With r²SCAN, we obtain for Ca5Zr3F22 in P21212 a compression modulus of 92 GPa. With r²SCAN, we obtain for TaPt₉Ga₂ in P4/mmm, No. 123 a compression modulus of 245 GPa. Calculations on LaRh₅Ge₂ in Immm, No. 71 with r²SCAN yield a compression modulus of 171 GPa. Calculations on BaMnPF in P4/nmm, No. 129 with r²SCAN yield a compression modulus of 57 GPa. Calculations on Ti₂GaGe₃ in Amm2, No. 38 with r²SCAN yield a compression modulus of 119 GPa. With r²SCAN, we obtain for Mg₅Au₃ in I4/mcm, No. 140 a compression modulus of 76 GPa. With r²SCAN, we obtain for TaNiB in Cmcm, No. 63 a compression modulus of 273 GPa. With PET-OMat-S (machine-learned potential), we obtain for YHf₂C₃ in P-3m1, No. 164 a compression modulus of 188 GPa. Calculations on MgCdZn₂Te₃S in Cm, No. 8 with PET-OMAD-S (machine-learned potential) yield a compression modulus of 46 GPa. Calculations on NaYbP2S6 in P-1 with r²SCAN yield a compression modulus of 26 GPa. With r²SCAN, we obtain for YAgPd₆O₈ in Pm-3, No. 200 a compression modulus of 188 GPa. Calculations on RhPdZnGa in P4mm with r²SCAN yield a compression modulus of 183 GPa. With PBE0, we obtain for InNbO4 in P2/c a compression modulus of 187 GPa. Experiment gives InNbO4 (P2/c) a bulk modulus of 179 GPa (powder, synchrotron X-ray diffraction under pressure). With r²SCAN, we obtain for TlI in Fm-3m a compression modulus of 16 GPa. Experiment gives TlI (Cmcm) a bulk modulus of 17.1 GPa. Calculations on MnPdAu₂ in I-4m2, No. 119 with r²SCAN yield a compression modulus of 149 GPa. Calculations on Y₂Cu₂Bi in P4/mbm, No. 127 with r²SCAN yield a compression modulus of 76 GPa. Calculations on InGa₃TlSb₅ in R3m, No. 160 with PET-OMat-S (machine-learned potential) yield a compression modulus of 39 GPa. Calculations on Hf₄Rh₇Ge₆ in Im-3m, No. 229 with r²SCAN yield a compression modulus of 196 GPa. Calculations on Ca₅Si₂Bi in I4/mcm, No. 140 with r²SCAN yield a compression modulus of 42 GPa. Calculations on Co2Ir in Immm with r²SCAN yield a compression modulus of 228 GPa. Calculations on Li₃Nb₄O₈ in P-3m1, No. 164 with r²SCAN yield a compression modulus of 110 GPa. With r²SCAN, we obtain for Co₃Ni₈ in C2/m, No. 12 a compression modulus of 221 GPa. With r²SCAN, we obtain for RhPdB in Fdd2, No. 43 a compression modulus of 237 GPa. Calculations on Ga₆PAs₅ in P3m1, No. 156 with GGA-PBEsol yield a compression modulus of 72 GPa.